When Al₆Au₁₂Mg (R3̄, no. 148) is calculated with DFT (r2SCAN), the Im ε_inter at ħω = 3 eV is 9.9 and the Im ε_inter at ħω = 5 eV is 4.8.
We ran DFT (r2SCAN) on a zinc–indium defect pair (Zn_{Ga}–In_{Ga}) in wurtzite GaN (P6₃mc, no. 186) and found that its transition level ε(0/-) measured from the VBM is 0.22 eV.
We ran DFT (r2SCAN) on ReY₆O₁₂ (R3̄, no. 148) and found that its first-neighbor distance r(Re–O) is 1.94 angstrom and its first-neighbor distance r(Y–O) is 2.19 angstrom.
When arsenic-site tellurium (Te_{As}) (site 4 of 4) in BiAs₂S₄ (P1, no. 1) (on 1 of 8 sublattice sites) is calculated with DFT (r2SCAN), the cell spin magnetic moment is 1 μ_B and the highest spin moment of any atom is 0.254 μ_B.
When IrTlNa₂Cl₈ (P2/m, no. 10) is calculated with hybrid DFT (HSE06), the calculated bandgap energy is 1.81 eV.
When DyLiO₂ (Pnma, no. 62) is calculated with DFT (r2SCAN), the stiffness coefficient c44 is 55.3 GPa, the stiffness coefficient c55 is 78.3 GPa and the stiffness coefficient c66 is 50.5 GPa.
We ran Boltzmann equation in r2SCAN on Al2SnSi2O8 (C2/c) (temperature: 300) and found that its r2SCAN average phonon linewidth-to-frequency ratio at 300 K is 2.2 % and its off-diagonal fraction κOD/κL at 300 K (BTE, r2SCAN) is 25.93 %.
When NaErF4 (I41/amd) is calculated with DFT (r2SCAN), the compression modulus is 83 GPa.
We ran r2SCAN+rVV10 on CaSrTeSe (R3m, no. 160) and found that its mean atomic volume is 31.1 Å^3/atom.
We ran hybrid DFT (HSE06) on Li on Zn's site in Mg2CdZnO4 (I-42m) (remark: further charges may be stable) and found that its transition level ε(+/0) measured from the VBM is 0.42 eV, its transition level ε(+/0) measured down from the CBM is 2.57 eV, its transition level ε(0/-) measured from the VBM is 0.73 eV and its transition level ε(0/-) measured down from the CBM is 2.26 eV.
We ran r2SCAN+U on LiMnH₂P₂O₈ (P2₁2₁2, no. 18) and found that its per-atom electron population of the occupied Mn(3d) states is 4.8, its centroid of the occupied Mn 3d PDOS (E_VBM = 0) is -3.73 eV, its per-atom electron population of the occupied H(1s) states is 0.4, its centroid of the occupied H 1s PDOS (E_VBM = 0) is -8.25 eV, its per-atom electron population of the occupied P(3p) states is 1.1 and its centroid of the occupied P 3p PDOS (E_VBM = 0) is -6.06 eV.
We ran DFT (r2SCAN) on Ga₂Ba₃O₆ (I4/mmm, no. 139) and found that its stiffness coefficient c11 is 157 GPa, its stiffness coefficient c12 is 118 GPa, its stiffness coefficient c13 is 59.4 GPa, its stiffness coefficient c33 is 182 GPa, its stiffness coefficient c44 is 45.7 GPa and its stiffness coefficient c66 is 104 GPa.
When Cu2Ti3V(PO4)6 (P1) is calculated with r2SCAN+U, the shear modulus G is 50 GPa.
When electrons in Hf2ON2 (I4/mmm) is calculated with HSE06 + SOC, the absolute Seebeck coefficient S(T = 900 K) at doping level N = 1e+18 cm⁻³ is -596 μV/K, the absolute Seebeck coefficient S(T = 900 K) at doping level N = 1e+19 cm⁻³ is -398 μV/K, the absolute Seebeck coefficient S(T = 900 K) at doping level N = 1e+20 cm⁻³ is -201 μV/K and the absolute Seebeck coefficient S(T = 900 K) at doping level N = 1e+21 cm⁻³ is -41 μV/K.
Measurements on PbSrO3 (Pnma) find a band gap of 1.76 eV (optical). We ran hybrid DFT (HSE06) on PbSrO₃ (R3̄, no. 148) and found that its calculated bandgap energy is 2.75 eV.
We ran DFT (r2SCAN) on Pt15AlSn4 (P4/mmm) and found that its ħω_p is 1.98 eV, its r.m.s. Fermi speed is 2.78 ×10⁵ m/s, its product of resistivity and mean free path is 38.0 ×10⁻¹⁶ Ω m², its minimum plasma frequency is 1.01 eV, its Drude plasma energy (maximum over directions) is 2.31 eV and its product of bulk resistivity and mean free path (ρ0λ) along the optimal axis is 27.8 ×10⁻¹⁶ Ω m².
We ran r2SCAN + SOC on C₈H₈BiCl₃N₄ (P1̄, no. 2) and found that its hole-band spin splitting is 0.00 meV, its VB spin-splitting coefficient α is 0.00 eV Å, its spin splitting of the conduction band is 0.00 meV and its CB spin-splitting coefficient α is 0.00 eV Å.
We ran DFT (r2SCAN) on AgPtScY (P4mm, no. 99) and found that its mean atomic volume is 20.6 Å^3/atom.
When SnAu₃Sr₄ (Pmm2, no. 25) is calculated with DFT (r2SCAN) (remark: metallic, and in good metals electrons carry most of the heat), the B/G is 2.39, the longitudinal sound velocity is 2.93 km s⁻¹, the transverse speed of sound is 1.52 km s⁻¹, the Debye-averaged speed of sound is 1.70 km s⁻¹, the characteristic Debye temperature Θ is 161 K and the κph,min is 0.34 W/mK.
When SrTeSe2 (Pmn21) is calculated with r2SCAN+rVV10, the ΔE_hull is 71 meV/atom, the cohesion energy is 3.61 eV/atom, the density ρ is 4.93 g/cc and the formation energy E_f calculated with spin–orbit coupling (SOC) is -1.144 eV/atom.
Experimentally, unstrained Nb2SrLi2O7 (I4/mmm) has a volume of 11.76 Å³/atom (diffraction). When Ruddlesden–Popper Nb₂SrLi₂O₇ (I4/mmm, no. 139) ((001) biaxial strain, ε = +1%) is calculated with DFT-PBEsol, the mean atomic volume is 11.7 Å^3/atom.
When I4/mcm Nb5Si3(110) on Cmce FeSi2(201) is calculated with r2SCAN+rVV10, the shortest distance across the interface is 2.22 angstrom and the dipole potential step across the interface is -0.58 eV.
When conduction-band electrons in Mg₂SrO₃ (Immm, no. 71) is calculated with HSE06 + SOC, the largest ratio of power factor to scattering time at 600 K with a thermopower of at least 100 μV/K in magnitude is 7.3 ×10¹⁰ W/(m K² s) and the largest ratio of power factor to scattering time at 900 K with a thermopower of at least 100 μV/K in magnitude is 15 ×10¹⁰ W/(m K² s).
We ran r2SCAN+U on CrSrP₂O₇ (P2₁/c, no. 14) and found that its stiffness coefficient c44 is 30.7 GPa, its stiffness coefficient c55 is 45.0 GPa, its stiffness coefficient c66 is 40.0 GPa, its stiffness coefficient c15 is -12.4 GPa, its stiffness coefficient c25 is -7.1 GPa and its stiffness coefficient c35 is -9.8 GPa.